DFT results

crystal & symmetry & case & functional & result & measured \\
\hline
Ca2ClFeO3 & P4/nmm & +2% biaxial strain parallel to (001), zero out-of-plane strain & r2SCAN meta-GGA & DOS within ~0.4 eV of EF 0.103 states/eV per atom; spin polarisation of the electronic states near the Fermi level -45.12 %; maximum atom-resolved spin moment 4.012 μB; E(ε) − E(0) 7.900 meV atom⁻¹; mean in-plane stress σ∥ (positive = tensile) 4.424 GPa & Ca2ClFeO3 (P4/nmm): ordered moment 3.89 μB (for Fe, at 4 K, by neutron diffraction, on a powder) \\
Cu2V3 & I4/mmm & - & DFT (PBEsol) & DOS within ~0.4 eV of EF 0.757 states/eV per atom; highest zone-center phonon frequency of the computed cell 319.3 cm^-1 & - \\
Ru3Si2Zr & P-3m1 & - & DFT-LDA & DOS within ~0.4 eV of EF 0.207 states/eV per atom; RuSi–RuZr mixing energy (Pm-3m endmembers as reference) -38.27 meV atom⁻¹ & - \\
La2IrO5 & I-4 & N substituting for O (next to 1 Ir), 1 in 20 & HSE06 hybrid DFT & DOS within ~0.4 eV of EF 0.024 states/eV per atom; spin polarisation of the electronic states near the Fermi level -41.76 %; total magnetization of the cell 1 μB; maximum atom-resolved spin moment 1.443 μB & - \\
CaLa4Mg5 & P2/m & - & r2SCAN meta-GGA & DOS within ~0.4 eV of EF 0.897 states/eV per atom & - \\
AgCCa2Ni & P4/mmm & point defect C_Ni^0, 30-atom simulation cell & HSE06 hybrid DFT & DOS within ~0.4 eV of EF 0.307 states/eV per atom & - \\
BaBi2PdRh & P-1 & point defect Si_Bi (5-fold site), 1 out of 12 & WC & DOS within ~0.4 eV of EF 0.604 states/eV per atom & - \\
Fe3Ge2La & P63/mmc & point defect In_Ge, 1 out of 12 & HSE06 hybrid DFT & DOS within ~0.4 eV of EF 0.419 states/eV per atom; spin polarisation of the electronic states near the Fermi level -18.75 %; total magnetization of the cell 44.92 μB; maximum atom-resolved spin moment 2.973 μB & - \\
C8Hf5Ti3 & Cm & point defect B_C (site 4 of 8), 1 out of 24 & HSE06 hybrid DFT & DOS within ~0.4 eV of EF 0.124 states/eV per atom & - \\
α-Sn & Fd-3m & - & HSE06 hybrid DFT & DOS within ~0.4 eV of EF 0.035 states/eV per atom & - \\
Co2Ir5RhZr8 & Cm & - & HSEsol & DOS within ~0.4 eV of EF 0.464 states/eV per atom & - \\
Br2Cs2I4Ta & C2/m & point defect K_Cs, 1 out of 8 & DFT (PBEsol) & DOS within ~0.4 eV of EF 0.704 states/eV per atom & - \\
CGeSi & I-4m2 & point defect P_Si, 1 out of 10 & r²SCAN+SOC & DOS within ~0.4 eV of EF 0.113 states/eV per atom & - \\
Cu4La3O2P4 & I4/mmm & - & N12 & DOS within ~0.4 eV of EF 0.292 states/eV per atom & - \\
Zr2V3W & R-3m & - & r²SCAN+D3(BJ)-ATM & DOS within ~0.4 eV of EF 1.349 states/eV per atom & - \\
FeIn2Y6 & P-62m & point defect Al_In, 1 out of 6 & r²SCAN+rVV10 & DOS within ~0.4 eV of EF 0.823 states/eV per atom; spin polarisation of the electronic states near the Fermi level 24.73 %; total magnetization of the cell 4.035 μB; maximum atom-resolved spin moment 2.647 μB & - \\